rev-vdW-DF2 predicts that a neutral sulfur vacancy (VS) (site 5 of 6) in Sn₂S₃Te (P3m1, trigonal) (48-atom cell, from the pure elements) (remark: doubtful: it includes the strain energy of another functional's geometry) has a formation energy of 1.44 eV.
r2SCAN predicts that the Au₃Cu/InP(001) contact has a γ_int of 0.57 J/m2.
r2SCAN gives La₈Ru₂Rh₃ (C2/m, monoclinic) a DOS at EF of 0.59 per eV per atom.
r2SCAN+SOC gives AgTeO₂F (P2₁/m, monoclinic) a magnitude of the valence-band spin splitting of 0.00 meV, a coefficient α of the SOC-induced valence-band spin splitting of 0.00 eV Å, a spin-splitting energy ΔE (CB) of 0.00 meV and a conduction-band spin-splitting constant α of 0.00 eV Å.
r2SCAN gives ZnGeTeO₆ (P-31c, trigonal) a hole eff. mass (ab plane) of 14 m0 and a hole mass parallel to the c-axis of 1.7 m0.
r2SCAN gives LiCaRuF₆ (P-31c, trigonal) a formation energy relative to the convex hull of 36 meV atom⁻¹, an E_coh per atom of 4.64 eV per atom and a volumetric mass density of 3.80 g/cm^3.
r2SCAN with HSE06 band edges gives samarium replacing strontium (SmSr) in Sr₃Ga₂O₆ (I4/mmm, tetragonal) (site 2a at 0 0 0, in the growth that favours it most) a formation energy E_f of the defect with charge +1 for a Fermi level at the top of the valence band of -2.69 eV and a formation energy E_f of the defect with charge 0 for a Fermi level at the top of the valence band of 0.14 eV.
r2SCAN+rVV10 predicts that cubic BaCl₂ has a distance between the nearest barium and chlorine atoms of 3.16 Å.
r2SCAN gives PbSO3 (P21/m) an average Bader charge of Pb of 1.52 e, an average Bader charge of S of 2.59 e and an average Bader charge of O of -1.37 e.
HSE06+SOC gives hole transport in GaS₂ (P-1, triclinic) a Seebeck coefficient S at T = 600 K and doping concentration 1e+18 cm⁻³ of 766 μV/K, a Seebeck coefficient S at T = 600 K and doping concentration 1e+19 cm⁻³ of 568 μV/K, a Seebeck coefficient S at T = 600 K and doping concentration 1e+20 cm⁻³ of 370 μV/K and a Seebeck coefficient S at T = 600 K and doping concentration 1e+21 cm⁻³ of 174 μV/K.
PBEsol gives VNi (P4/mmm, tetragonal) an E_f of -0.20 eV per atom.
r2SCAN with HSE06 band edges gives boron replacing silicon (BSi) in Ca₄Al₂Si₂O₁₁ (C2, monoclinic) a ZPL energy for electron capture by the 0 charge state of 5.48 eV, an average phonon energy for electron capture in charge state 0 of 72 meV and a PL band maximum ħω_max for radiative capture of a CBM electron in charge state 0 of 4.47 eV.
r2SCAN gives La3FeGaS7 (P63) an average self-force constant of La of 110 N/m, an average self-force constant of Fe of 64 N/m, an average self-force constant of Ga of 191 N/m and an average self-force constant of S of 108 N/m.
r2SCAN gives ZnInAsSe (R3m, rhombohedral) an average electron effective mass of 0.06 m0.
PBEsol predicts that Zr₂RuRh (Fm-3m, cubic) has a lowest optical-branch frequency at the BZ center (negative for an imaginary mode) of 138.8 1/cm, an electron-phonon coupling constant λ of 0.638 and an electron mean free path (EMFP) at 300 K of 3.995 nm.
r2SCAN gives Cu10ZnFe4Sn5S20 (I-42m) a DOS effective mass md* of the conduction band of 0.75 m0, a 300 K effective density of conduction-band states NC of 1.6e+19 cm^-3, an energy distance to the next-lowest conduction band with the same spin orientation of 0.03 eV, a hole effective mass mp* of 1.6 m0, a valence-band density-of-states effective mass of 3.0 m0 and a 300 K effective density of valence-band states NV of 1.3e+20 cm^-3.
r2SCAN predicts that M'-type GdTaO₄ has a mean atomic volume of 12.6 Å³ per atom. Measurements on it find a volume of 12.61 Å³/atom (diffraction).
r2SCAN gives β-CuB₄O₇ a B/G of 1.56, a vl of 10.1 km s⁻¹, a speed of sound (transverse waves) of 5.92 km s⁻¹, an average acoustic velocity of 6.56 km s⁻¹, a Debye temperature of 1001 K and a κ_min of 3.2 W/m·K.
r2SCAN+rVV10 gives NbTcS₄ (Pm, monoclinic) a valence-band density-of-states effective mass of 1.0 m0, a 300 K effective density of valence-band states NV of 2.5e+19 cm^-3 and an energy spacing of the two uppermost valence bands of 1.23 eV.
r2SCAN gives La₃Ir₂Ga₉ (Immm, orthorhombic) an average Bader volume of La of 21.4 Å³, an average Bader volume of Ir of 23.4 Å³ and an average Bader volume of Ga of 17.8 Å³.
r2SCAN with HSE06 band edges gives RhGe on AlGaAs2(110) (remark: this method failed a lab check: a barrier's change between two contacts on one III–V crystal; this method failed a lab check: a barrier's change between two nitrides or other such compounds on Si or Ge) an n-type barrier height of 0.840 eV and a p-type barrier height of 0.900 eV.
HSE06+SOC gives Ge₄Te₃Se (R3m, rhombohedral) a thermoelectric power of the undoped crystal at 300 K of 201 μV/K, a thermoelectric power of the undoped crystal at 600 K of 151 μV/K and a thermoelectric power of the undoped crystal at 900 K of 127 μV/K.
r2SCAN predicts that Y2WMoGe2C (Cm) has a mean atomic volume of 18.1 Å³ per atom.
r2SCAN gives the Rh₂PdSi₂(101) surface (P4/mbm, tetragonal) (10.3 Å film) a work function φ of 4.73 eV.